DFT results

Compound	Space group	Case	Functional	Result	expt.
AlB2-type TaB2	P6/mmm	-	rev-vdW-DF2	average volume per atom 9.2 Å³/atom	volume 8.93 Å³/atom (diffraction)
Ag2Se4SiSr	I222	-	HSE06+SOC	intrinsic σ/τ at 600 K 0.00019 ×10¹⁸ per Ω m s; intrinsic σ/τ at 900 K 0.0079 ×10¹⁸ per Ω m s	-
Sr2Au2PAs	P-6m2	neutral Li interstitial, 24-atom cell, from the pure elements	GGA-PBEsol	formation energy 1.25 eV	-
GaKNa2O3	Pnma	-	HSE06 hybrid DFT	calculated energy gap 4.31 eV	-
α-CoSn3	-	(110) slab, top layer Sn, then Sn and Co	r2SCAN meta-GGA	local magnetic moment of the topmost Co atoms 1.31 μB	-
BNaO8S2	P2/c	-	r2SCAN meta-GGA	energy above hull (E_hull) 0.0 meV atom⁻¹; E_coh per atom 4.76 eV atom⁻¹; density 2.46 g/cc	-
CdNiO6Te2	P1	-	HSE06 hybrid DFT	calculated energy gap 3.78 eV	-
Hf6N5	C2/m	-	r2SCAN meta-GGA	average volume per atom 12.6 Å³/atom	-